Simulation summary

crystal  space group  system  method  remark  result  observed
CrMoF6  R-3  (01-12) surface  r²SCAN+U  -  surface ionisation energy 7.8 eV  -
half-Heusler NiSbSc  F4̄3m, no. 216  substitutional oxygen impurity at the antimony site (O_Sb)  r²SCAN with HSE06 band edges  -  number of unpaired spins in charge state 0 1; number of unpaired spins in charge state -1 0.00  -
Sm(NH₂SO₃)₃·H₂O  P1̄, no. 2  -  r²SCAN+rVV10  -  in-plane effective electron mass m*_e,∥ 2.0 m₀; electron density-of-states effective mass 1.9 m₀; effective conduction band density of states (300 K) 6.5e+19 cm^-3; spacing of the two lowest CBs 0.52 eV; effective mass (holes) 16 m₀; in-plane hole effective mass m*_h,∥ 18 m₀  -
MnO₂  Pbcn, no. 60  -  r²SCAN+U  -  cell volume per atom 9 Å³ per atom  MnO2 (P42/mnm): volume 9.26 Å³/atom (diffraction)
ilmenite NiO₃Ti  -  -  r²SCAN+rVV10  not the ground state  cell volume per atom 10 Å³ per atom  volume 10.08 Å³/atom (diffraction)
Cu₂Se₃Si  Cc, no. 9  native copper interstitial (Cuᵢ)  r²SCAN with HSE06 band edges  further charges may be stable  free-to-bound emission linewidth at 300 K (hole capture in charge state -1) 0.27 eV  -
NbGaAl2  I-4m2  -  r²SCAN  -  interband contribution to ε_2 at 3 eV 27; interband contribution to ε_2 at 5 eV 20  -
DyLi₃Se₃  R3̄, no. 148  -  r²SCAN  4f levels left out  energy above the hull (EAH) 24 meV per atom; density 4.53 g/cm³  -